{"formula": "ordered Ga₀.₇₅Al₀.₂₅N", "sg": "I4̄2m, #121", "xc": "HSE06", "energy of formation [eV/atom]": -0.78}
{"formula": "ErPt3", "sg": "Pm-3m", "xc": "HSE06+D3", "energy of formation [eV/atom]": -1.23, "expt.": "formation enthalpy -370 kJ/mol (by direct synthesis calorimetry)"}
{"formula": "ordered Ba₀.₂₅Sr₀.₇₅O", "sg": "Cmmm, #65", "xc": "r2SCAN+rVV10", "remark": "doubtful: it includes the strain energy of another functional's geometry", "energy of formation [eV/atom]": -3.00}
{"formula": "Na₇Fe₉O₁₈", "sg": "P1̄, #2", "xc": "r2SCAN+U+rVV10", "energy of formation [eV/atom]": -1.70}